Simulation summary

With HSE06 with spin–orbit coupling, we obtain for Ba2Cu3P4 (space group Ibam, orthorhombic) an intrinsic Seebeck coefficient along the c axis at 300 K of -4 μV K⁻¹, an intrinsic Seebeck coefficient along the c axis at 600 K of -2 μV K⁻¹ and an intrinsic Seebeck coefficient along the c axis at 900 K of 0 μV K⁻¹.
With r2SCAN, we obtain for Lu5Re2C7 (space group Cmmm, orthorhombic) a C44 of 141 GPa, a C55 of 68.1 GPa and a C66 of 91.0 GPa.
Calculations on VW5Sn2 (space group P-4m2, tetragonal) with MACE-MPA-0 (machine-learned potential) yield a bulk elastic modulus of 281 GPa.
Calculations on the (001) surface of Tb4Fe3B6 (space group C2/m) (ending in half a plane of Fe over 2 Tb) with r2SCAN (remark: 4f moments left out) yield a site-projected magnetic moment of the outermost Fe atoms of 2.96 μB.
Calculations on the CaFe2O4-type strontium indate (101) surface (terminated by O (out of InO), with O, In (out of InO) and Sr beneath) with r2SCAN yield an occupied surface-state energy relative to the VBM of 0.99 eV, an E_CBM − E_SS (lowest unoccupied surface state) of 0.30 eV and a mean in-plane tensile surface stress of 0.9 N/m.
Calculations on Tm on Ge's site in Cs2RbGe2Br7 (space group C2/m) with r2SCAN+rVV10 with HSE06 band edges (remark: 4f levels left out) yield an ε(+/0) − E_v of 1.75 eV and an E_c − ε(+/0) of 0.02 eV.
Calculations on Sr2Fe3PoO6 (space group Fmm2) with r2SCAN yield a mean atomic volume of 19.6 Å³/atom.
Calculations on the GaSb/In0.25Al0.6875Ga0.0625P0.3125Sb0.6875 heterojunction, strained to GaSb (110) with HSE06 with spin–orbit coupling yield a CBO (In0.25Al0.6875Ga0.0625P0.3125Sb0.6875 relative to GaSb) of 0.310 eV, a VBO (GaSb relative to In0.25Al0.6875Ga0.0625P0.3125Sb0.6875) of 0.492 eV, a calculated E_g(GaSb) of 0.593 eV and a calculated E_g(In0.25Al0.6875Ga0.0625P0.3125Sb0.6875) of 1.395 eV.
With r2SCAN, we obtain for Cm6ZrO12 (space group R-3, rhombohedral) an EFG tensor eigenvalue V_zz for Zr of 12.0 ×10²¹ V/m², a η_Q(Zr) of 0.00, a magnitude of e²qQ/h at the Zr site of 51.2 MHz and a max. NQR freq. (Zr) of 15.4 MHz.
Calculations on MgZr3 (space group Pm-3m) with PBEsol yield a mean atomic volume of 21.5 Å³/atom.
With r2SCAN+rVV10, we obtain for Mg7Au2In (space group I4/mmm) a formation enthalpy of -0.32 eV/atom.
With r2SCAN, we obtain for Sr2RhTeO6 (space group C2/m) an effective mass of holes at 2° to the c-axis of 3.3 mₑ, a hole eff. mass (b direction) of 4.0 mₑ and a hole effective mass at 2° from the normal to the bc plane of 5.8 mₑ.
Calculations on Au4Si (space group I-42m, tetragonal) with r2SCAN yield a bulk elastic modulus of 123 GPa.
Calculations on hexagonal gallium phosphide (at 0.5 GPa) with PBEsol+D4 yield a lowest zone-centre optic mode frequency (negative when imaginary) of 71.64 cm⁻¹, a ⟨ε_∞⟩ of 10.25 and an orientationally averaged refractive index in the long-wavelength limit of 3.202. In experiments on GaP (F-43m) at ambient pressure, the refractive index is 3.31 (visible). In experiments on GaP (cubic, F-43m) at ambient pressure, the electronic permittivity is 9.11.
Calculations on K4Al2Nb11O20F (space group I4/mmm, tetragonal) with r2SCAN yield an average Bader charge of K of 0.87 e, an average Bader charge of Al of 2.56 e, an average Bader charge of Nb of 1.77 e, an average Bader charge of O of -1.36 e and an average Bader charge of F of -0.84 e.
Calculations on AlOF (space group P21/c) with r2SCAN yield an E_hull of 59 meV/atom, an atomization energy per atom of 5.94 eV/atom and a density ρ of 3.24 g/cm^3.
Calculations on SrLaAgS3 (space group Pnma, orthorhombic) with r2SCAN yield an average Bader charge of Ag of 0.24 e, an average Bader charge of Sr of 1.55 e, an average Bader charge of La of 1.93 e and an average Bader charge of S of -1.24 e.
With r2SCAN+U, we obtain for SrLaFeO4 (space group I4mm) a largest on-site spin moment (sphere-integrated) of 3.86 μB. As measured, SrLaFeO4 (K2NiF4 type, I4/mmm) has an ordered moment of 4.96 μB (single crystal, for Fe).
Calculations on CuCr(PO4)2 (space group P2_1/m, monoclinic) with r2SCAN+U yield a hole eff. mass (b direction) of 1.1 mₑ and a m*_h,a of 4.2 mₑ.
With r2SCAN+rVV10, we obtain for a-Al0.6Hf0.31Ta0.09O1.75 (remark: a learned potential made the glass) a specific heat capacity in the harmonic approximation at 500 K of 0.507 J/(g K) and a specific heat capacity in the harmonic approximation at 600 K of 0.529 J/(g K).
Calculations on Y3Co2Ge4 (space group C2/m, monoclinic) with r2SCAN yield a magnetic moment per atom of 0.00 μB/atom.
With r2SCAN, we obtain for Mn2Fe (space group Cm, monoclinic) a G-modulus of 69.0 GPa, a modulus of elasticity in tension of 167 GPa, a ν of 0.21, a density ρ of 7.08 g/cm^3, an incompressibility K of 95.3 GPa and a universal anisotropy of 2.2.
With vdW-DF3-opt2, we obtain for wurtzite ZnTe (space group P63mc) a mean atomic volume of 28.6 Å³/atom. As measured, it has a volume of 27.59 Å³/atom (diffraction).
With HSE06, we obtain for CsTm2Cu3Se5 (space group Cmcm, orthorhombic) (remark: 4f levels left out) a calculated E_gap of 2.15 eV.
Calculations on LiEuAs (space group Pnma, orthorhombic) with r2SCAN yield a local magnetic moment on Eu of 6.86 μB and a local magnetic moment on As of -0.08 μB.
Calculations on a neutral iodine vacancy in LiH2SeI (space group Pmma, orthorhombic) (40-atom cell) with r2SCAN yield a total spin moment m_s of the cell of 1 μB and a maximum site-projected spin moment of 0.064 μB.
With M08-HX, we obtain for PbCO3 (lead carbonate) (space group Pmmn, orthorhombic) a calculated E_gap of 7.56 eV. Experimentally, PbCO3 (Pnma) has a band gap of 4.4 eV.
With r2SCAN, we obtain for Ti4Rh3 (space group R-3, rhombohedral) an optical dielectric constant (real part, 633 nm) of -7.7 and an imaginary relative permittivity (2nk) at 633 nm of 19.
Calculations on Sr2CuPtO6 (space group P21/c) with r2SCAN yield a formation enthalpy of -1.63 eV/atom.
With r2SCAN, we obtain for CaAgAlF6 (space group P-31c, trigonal) an electron band mass of 0.61 mₑ.
Calculations on PtPdAgSb (space group F-43m) with PBEsol yield a lowest zone-centre optic mode frequency (negative when imaginary) of 101.3 cm⁻¹.
Calculations on a PbO/Mo0.75W0.25Se2 heterobilayer with r2SCAN+rVV10 with HSE06 band edges yield a CBO (PbO relative to Mo0.75W0.25Se2) of 1.80 eV.